DFT results

1. scheelite WSrO4 in I41/a, No. 88: r2SCAN+D4 calculated band gap 5.0 eV
2. cubic NiS2: PBE0 calculated band gap 3.0 eV; vs expt.: band gap = 0.3 eV (cubic pyrite, 300 K, optical studies)
3. MnSe in P-3m1, No. 164, biaxially strained by +1% in the (0001) plane: HSE06 calculated band gap 2.7 eV; vs expt.: unstrained MnSe (NaCl type, Fm-3m): band gap = 2.5 eV
4. La2SeS2 in P-3m1, No. 164: HSEsol calculated band gap 2.9 eV
5. PdTi4Se8 in R-3m: HSE06 calculated band gap 0.0 eV
6. Rb3I2ClF6 in C2/m, No. 12: HSE06 calculated band gap 3.8 eV
7. FeKSe2 in C2/c, No. 15, biaxially strained by -1.5% in the (001) plane: AM05 calculated band gap 0.4 eV
8. ordered Mg0.5Zn0.5SiSb2 in I-4, No. 82: HSE06 calculated band gap 1.1 eV